When CrSn2 (Fddd) is measured, the volume is 19.68 Å³/atom (diffraction). Within PBEsol, tetragonal CrSn2 [I4/mcm, #140] is found to have a mean atomic volume of 18.5 Å³/atom.

Within r2SCAN, monoclinic AuInPd4 [C2/m, #12] is found to have a DOS at the Fermi level (SOC included) of 0.40 per eV per atom.

Within r2SCAN, tetragonal BaCaMg2 [P4/mmm, #123] is found to have a nearest-neighbour bond length d(Ca–Mg) of 3.44 Å and a nearest-neighbour bond length d(Ba–Mg) of 3.81 Å.

tetragonal FrHgLiS2 [I-4m2, #119] (strained +1.5% in shear between [110] and [001]) was studied in PBEsol, where its lowest q = 0 optical phonon frequency ν_opt (minus sign if imaginary) equals 40.14 1/cm.

MgI2 (0001) on SrZn2As2 (0001), coincidence cell 2 was studied in r2SCAN+rVV10 with HSE06 band edges, where its valence band offset (MgI2 relative to SrZn2As2) equals -2.35 eV and its conduction band offset (MgI2 relative to SrZn2As2) equals 0.704 eV.

Within r2SCAN, tetragonal Ga2GeLaPt [I4mm, #107] is found to have a lanthanum electric field gradient (Vzz) of 4.56 ×10²¹ V/m², a η of the EFG at La of 0.00, an unsigned quadrupole coupling constant (QCC) of La of 22.7 MHz, a highest La NQR frequency of 4.87 MHz, a gallium electric field gradient (Vzz) of 11.2 ×10²¹ V/m² and a η of the EFG at Ga of 0.33.

Within r2SCAN, trigonal Co7Ni2 [P-31m, #162] is found to have a reflectance (λ = 450 nm) of 59 %, a reflectance (λ = 550 nm) of 61 %, a reflectance (λ = 633 nm) of 67 % and a reflectance (λ = 650 nm) of 68 %.

Within r2SCAN, tetragonal CoO4RhZn [P4_122, #91] is found to have a ρ_calc of 6.79 g/cm³, an energy above the convex hull of competing phases of 4 meV per atom and an E_coh per atom of 4.60 eV atom⁻¹.

Within PBEsol, zinc-blende SiGe [F-43m] (at 6 GPa) is found to have a mean atomic volume of 19.9 Å³/atom.

Within TM, Hf2RuZn [Fm-3m] is found to have a density of states within about 0.2 eV of the Fermi energy of 0.505 states/eV per atom and an average vF of 4.187 10⁵ m/s.

Within r2SCAN with spin–orbit coupling, CoPd8Zn2 [C2/m] is found to have an orbital moment μL of Co for b-axis magnetisation of 0.073 μB.

Within r2SCAN+rVV10, C28H32Cl2MnN8O2 [P-1] is found to have a total magnetic moment per atom of 0.07 μB per atom.